Calculations on Ni9O10 (#2) with r2SCAN+U yield an atomic volume of 9.4 Å3/atom.
Calculations on Mg3Ga3Al (#12) with r2SCAN yield an atomic volume of 19.4 Å3/atom.
Calculations on NbVO4 (I41/a) with r2SCAN+U yield an atomic volume of 10.1 Å3/atom.
Calculations on LaMnO3 (#148) with r2SCAN (remark: not the ground state) yield an atomic volume of 12.0 Å3/atom. As measured, LaMnO3 (Pnma) has a volume of 12.12 Å³/atom (diffraction).
Calculations on low-cristobalite GaPO4 with vdW-DF yield an atomic volume of 13.9 Å3/atom. Experiment gives it a volume of 13.89 Å³/atom (diffraction).
Calculations on MgTa4N3 (#2) with r2SCAN yield an atomic volume of 12.6 Å3/atom.
With PET-OMat-S (machine-learned potential), we obtain for YRu3AlBi (#187) an atomic volume of 19.1 Å3/atom.
Calculations on VWN3 (Pca21) with r2SCAN+rVV10 yield an atomic volume of 9.6 Å3/atom.